Simulation summary

[r2SCAN] CaAuIn6 (P4/mmm): volume per atom = 26.3 A^3/atom
[LAK] WRu2Ni (#123): volume per atom = 13.9 A^3/atom
[r2SCAN] Ag4SeF3 (#139): volume per atom = 16.1 A^3/atom
[r2SCAN+U] Ra4Cu2Sc2O9 (#69): volume per atom = 16.7 A^3/atom
[PBEsol] Al7As2Sb5 (#160), ε_[11-20] = -1%, uniaxial: volume per atom = 27.2 A^3/atom
[r2SCAN] Sc2MnOs2Sn (P-3m1): volume per atom = 16.9 A^3/atom
[r2SCAN] Na3Ca2SbO6 (#70): volume per atom = 12.8 A^3/atom
[r2SCAN] SrCa3Zn (#8): volume per atom = 38.4 A^3/atom
[HSE06+D3] seleninyl difluoride (SeOF2) (#11), 3 GPa: volume per atom = 14.2 A^3/atom; vs measured: SeOF2 (Pca21) at ambient pressure: volume = 16.44 Å³/atom (diffraction)
[r2SCAN] K3Ta4O12 (#229): volume per atom = 13.2 A^3/atom
[LDA] lithium bromide (LiBr) (#221): volume per atom = 19.9 A^3/atom; vs measured: LiBr (Fm-3m): volume = 20.81 Å³/atom (diffraction)
[r2SCAN] InPbSb (#186), biaxial ε_∥ = +3%, (0001) plane: volume per atom = 32.9 A^3/atom